Calculated properties

Within SevenNet-0 (machine-learned potential), monoclinic cobalt diantimonide (+1.2% [100] uniaxial strain) is found to have an energy relative to the unstrained structure of 0.706 meV atom⁻¹ and a stress along the uniaxial loading direction (positive for tension) of 0.885 GPa.

Within PBE+D3(BJ), a two-dimensional (2D) nanosheet of SbVN2Cl2 (R3m) (1-layer slab) is found to have a cleavage energy of 0.3 J m-2.

BaSr3N2Br2 (Pm) was studied in LDA (remark: doubtful), where its directionally averaged hole effective mass (harmonic mean) equals 7.001 m_0.

Within GGA-PBEsol, the (0 1 0) surface plane of ordered RhSi0.5Ge0.5 (Pmc2_1) (6.4-Å-thick slab) is found to have a work function Φ of 4.5 eV.

Experiment gives BaAl2Si2O8 (celsian, C2/c) a density of 3.37 g/cm³ (given as specific gravity). Within r²SCAN, hexacelsian (barium aluminosilicate) (P-3) is found to have a mass density of 3.28 g cm⁻³, an energy relative to competing phases of -47 meV atom⁻¹ and a cohesive energy per atom of 6.45 eV/atom.

As measured, Mg (P63/mmc) has a highest zone-centre phonon of 7.23 THz (hcp, 290 K, Γ3+ mode, from force-constant fit to measured phonon data). Within EAM (force field), hcp magnesium (P6_3/mmc) (remark: without LO-TO splitting) is found to have a highest-frequency Γ mode without LO–TO splitting of 239 cm⁻¹.

NaCl-type tin arsenide was studied in optB88-vdW (remark: without LO-TO splitting), where its highest-frequency Γ mode without LO–TO splitting equals 46 cm⁻¹.

Li2Be2O3 (Pnnm) was studied in r²SCAN, where its E_form equals -2.5 eV/atom.

PbC4O4 (lead squarate) (C2/m) was studied in r2SCAN+rVV10, where its atomic volume equals 13 Å³/atom.

RbMoO3F (P2_1) was studied in r²SCAN, where its E_form equals -2.4 eV/atom.

NaN3 (I4/mcm) was studied in r²SCAN (remark: without LO-TO splitting), where its highest-frequency Γ mode without LO–TO splitting equals 2127 cm⁻¹.

Measurements on In2O3 (Pbcn) find a = 7.929, b = 5.482, c = 5.59 Å (powder, on the paper's own axes). Measurements on In2O3 (D5_3, Ia-3) find a density of 7.179 g/cm³. Rh2O3(II)-type indium oxide was studied in r²SCAN, where its mass density equals 7.427 g cm⁻³, its mean nearest-neighbour (NN) spacing equals 2.146 angstrom, its lattice parameter a equals 7.991 angstrom, its unit-cell parameter b equals 5.527 angstrom, its unit cell dimension c equals 5.622 angstrom and its shortest interatomic distance involving In equals 2.139 angstrom.

Within r2SCAN+U, CdFeF4 (Cmmm) is found to have a mass density of 4.94 g cm⁻³ and an energy relative to competing phases of 32 meV atom⁻¹.

B1 scandium arsenide (external pressure of 10 GPa) was studied in GGA-PBEsol (remark: without LO-TO splitting), where its highest-frequency Γ mode without LO–TO splitting equals 294 cm⁻¹.

Mo2CoNi (P4/mmm) was studied in PET-OMat-S (machine-learned potential), where its single-crystal elastic constant C11 equals 182.8 GPa, its single-crystal elastic constant C12 equals 319.7 GPa, its single-crystal elastic constant C13 equals 139.7 GPa, its single-crystal elastic constant C33 equals 415.5 GPa and its single-crystal elastic constant C44 equals 61.66 GPa.

Within r2SCAN+rVV10, Sr2TlN (Cmcm) is found to have a mass density of 6.36 g cm⁻³, an energy relative to competing phases of -20 meV atom⁻¹, a cohesive energy per atom of 3.42 eV/atom and a DOS(EF) of 0.40 per eV per atom.

Within r2SCAN+rVV10, OsO3F2 (osmium trioxide difluoride) (Ima2) is found to have a total magnetic moment per atom of 0.0 μB per atom.

Within r²SCAN, Zr5HgSb3 (P6_3/mcm) is found to have a total magnetic moment per atom of 0.0 μB per atom.

Measurements on HoB2 (P6/mmm) find a volume of 11.85 Å³/atom (diffraction). HoB2 (holmium diboride) (P6/mmm) was studied in r²SCAN, where its atomic volume equals 12 Å³/atom.

Within r²SCAN, RhIrS3 (R-3) is found to have an atomic volume of 16 Å³/atom.

Within r²SCAN, HfCu2P2 (P-3m1) is found to have a mass density of 8.03 g cm⁻³, an energy relative to competing phases of -64 meV atom⁻¹, a cohesive energy per atom of 4.90 eV/atom and a DOS(EF) of 0.10 per eV per atom.

Within r2SCAN+rVV10, HgPtS2 (I4_1/a) is found to have a mass density of 9.48 g cm⁻³ and a cohesive energy per atom of 3.59 eV/atom.

K2NiAs2 (Cmcm) was studied in r2SCAN, of the electrons alone, at long wavelengths, where its double refraction equals 0.742 and its index of refraction (n) equals 2.871.

Within GGA-PBE, B2 PdCu (-2.4% biaxial strain parallel to (001)) is found to have a mean magnitude of the group velocity on the Fermi surface of 3.663 10⁵ m/s, an intraband plasma frequency ωp (isotropic average) of 5.632 eV, an in-plane Drude plasma frequency of 5.717 eV, a Drude plasma energy ħω_p along the c axis of 5.459 eV, a direction-averaged resistivity scaling figure of merit (ρ0λ) of 9.895 10⁻¹⁶ Ω m² and a product of resistivity and electron mean free path in the ab plane of 9.691 10⁻¹⁶ Ω m².

NaMgSb (P4/nmm) was studied in a calculation of effective masses (r2SCAN on HSE06's structure, without spin-orbit coupling), where its mean hole effective mass mh* equals 0.49 m_0, its electron density-of-states effective mass equals 1.10 m_0, its effective electron mass mn* in the direction of lowest mass equals 0.39 m_0, its heaviest principal electron mass equals 0.50 m_0, its energy of the next band above the CBM at the same k-point, relative to the CBM equals 0.25 eV and its m*_DOS,h equals 2.70 m_0.

Ba(N3)2 (C2/m) was studied in HSE, where its computed band gap Eg equals 4.6 eV.

Within r2SCAN+rVV10, CoHf2Te2 (P6_3/mmc) is found to have a current spin polarization (I_maj − I_min)/(I_maj + I_min) of -1 %, an rms group velocity of electrons at the Fermi energy of 3.07 10⁵ m/s, a min. plasma freq. over all directions of 1.86 eV, a ρλ product of 29.3 10⁻¹⁶ Ω m², a resistivity–mean free path product along the most favorable axis of 24.2 10⁻¹⁶ Ω m² and a resistivity–mean free path product along the least favorable axis of 51.0 10⁻¹⁶ Ω m².

Within GGA-PBE, NbVS2 (P-3m1) is found to have a largest local moment of 0.79 μB, a magnetisation μ0M of 0.00 T, a magnitude of the spin polarization at the Fermi level of 0.0 % and a magnetic energy difference ΔE = E_other − EFM (lowest-energy other order) of -13 meV per magnetic atom.

Nb4C2PS2 (R3m) was studied in r2SCAN+rVV10, where its plasma frequency maximized over polarization directions equals 3.68 eV and its plasma frequency anisotropy (ωp,max − ωp,min) equals 2.54 eV.

Within MACE-MPA-0 (machine-learned potential), Zr2CN (P4/mmm) (+3% [001] uniaxial strain) is found to have a min. optical phonon freq. at Γ (imag. as negative) of 170.3 cm⁻¹.

Within r²SCAN, Co3InN (Pm-3m) is found to have a largest local moment of 1.09 μB, a magnetisation μ0M of 0.69 T, a magnitude of the spin polarization at the Fermi level of 51 % and a magnetic energy difference ΔE = E_other − EFM (lowest-energy other order) of 82 meV per magnetic atom.

Sc2PC2 (I4/mmm) (lattice fixed to that of Sc2BC2) was studied in AM05, where its mean density of states in a window of roughly ±0.2 eV centred on EF equals 0.304 states/eV per atom.